BiO4Ta [C2/c]; SevenNet-0 (machine-learned potential); volume 13.5 A^3/atom [experiment: BiO4Ta (Pnna): volume = 13.72 Å³/atom (diffraction)]
TlAgPb2Cl6 [R3]; r2SCAN+rVV10 shifted to the HSE06 gap; optical absorption edge at 1 μm⁻¹ (direct transitions only) 4.22 eV; theoretical absorption onset relative to the band gap 0.15 eV; optical absorption edge at 10 μm⁻¹ (direct transitions only) 4.28 eV; direct-transition absorption coefficient α(589 nm) 0.00 per μm; ideal PCE at 0.5 μm absorber thickness (direct transitions only) 0.0 %
Li2Ca4Si4O13 [P-1]; r2SCAN; elastic stiffness C24 -0.4 GPa; elastic stiffness C25 1.8 GPa; elastic stiffness C26 1.9 GPa; elastic stiffness C34 -14.4 GPa; elastic stiffness C35 0.0 GPa; elastic stiffness C36 1.7 GPa
AlFeIrZr [F-43m]; r2SCAN; energy offset between the first and second valence bands 0.00 eV
AgNbRb2Se4 [Fddd]; r2SCAN+rVV10; elastic stiffness C11 60.7 GPa; elastic stiffness C12 13.2 GPa; elastic stiffness C13 10.4 GPa; elastic stiffness C22 26.8 GPa; elastic stiffness C23 10.2 GPa; elastic stiffness C33 30.5 GPa
Ag3Al4Cu [P4/mmm]; MACE-MPA-0 (machine-learned potential); Voigt–Reuss–Hill shear modulus 18.20 GPa; polycrystalline Young's modulus (Hill) 51.06 GPa; elastic modulus C11 123.9 GPa; elastic modulus C12 70.88 GPa; elastic modulus C13 74.59 GPa; elastic modulus C33 100.9 GPa
Al4As7In4N [R3m], at p = 2 GPa; MACE-MPA-0+D3(BJ) (machine-learned potential); volume 23.1 A^3/atom
CuIn3 [P21/m], (010)-oriented surface, 15.8 Å slab; r2SCAN+SOC; vacuum work function 4.18 eV